| crystal | symmetry | functional | remark | formation energy from the elements [eV/atom] | experiment |
|---|---|---|---|---|---|
| KHfS2 | R-3m | r2SCAN | - | -1.70 | - |
| ordered Mg0.5Hg0.5S0.25Te0.75 | Pmm2, no. 25 | rVV10+SOC | - | -0.55 | - |
| La3MnFeS7 | P63, no. 173 | r2SCAN | - | -1.89 | - |
| Ag2CuSiSTe3 | Cm, no. 8 | PET-MAD-S 1.6 (machine-learned potential) | - | -0.18 | - |
| CaCdSe2 | P63/mmc | r2SCAN | - | -1.36 | - |
| Pb2HgS3 | C2/m, no. 12 | LDA | doubtful: it includes the strain energy of another functional's geometry | -0.43 | - |
| Mn2Ga2S5 | P-3m1, no. 164 | r2SCAN+rVV10 | not the ground state | -1.01 | - |
| AlB2-type tantalum diboride | - | rSCAN | doubtful: it includes the strain energy of another functional's geometry | -0.69 | formation enthalpy = -209.3 kJ/mol (hexagonal) |
| half-Heusler ScPtSb | - | r2SCAN | - | -1.31 | - |
| Sr3CaPt4Ga2 | C2 | BEEF-vdW | - | -0.86 | - |
| Ru | R-3m | r2SCAN | - | 0.04 | - |
| Rb5AtCl4 | C2/m, no. 12 | r2SCAN+rVV10 | - | -2.10 | - |
| KTlS3 | Cmc21 | r2SCAN+rVV10 | - | -0.62 | - |
| Nb2PtAl3 | P63/mmc, no. 194 | BEEF-vdW | doubtful: it includes the strain energy of another functional's geometry | -0.68 | - |
| Hf5BN4 | I4/m | r2SCAN | - | -1.72 | - |
| BiSb3Te6 | R3m | r2SCAN+D4 | - | -0.16 | - |
| Lu4Zr3O12 | P-1, no. 2 | r2SCAN | - | -3.82 | - |
| TlCdGeBr5 | C2/c, no. 15 | r2SCAN+rVV10 | - | -0.78 | - |
| NiCu2In | P4/mmm, no. 123 | r2SCAN-L | - | -0.02 | - |
| Hf6RuZn5 | Cmmm, no. 65 | r2SCAN | - | -0.32 | - |
| CrWN2 | Amm2 | r2SCAN | - | -0.63 | - |
| pyrite-type PtSb2 | Pa-3 | r2SCAN+rVV10 | - | -0.53 | formation enthalpy = -159.6 kJ/mol (powder, high-temperature direct synthesis calorimetry) |
| ordered CuInS1.5Te0.5 | C2, no. 5 | MACE-MPA-0+D3(BJ) (machine-learned potential) | - | -0.43 | - |
| BaHgCdBr6 | P312 | r2SCAN+rVV10 | - | -1.31 | - |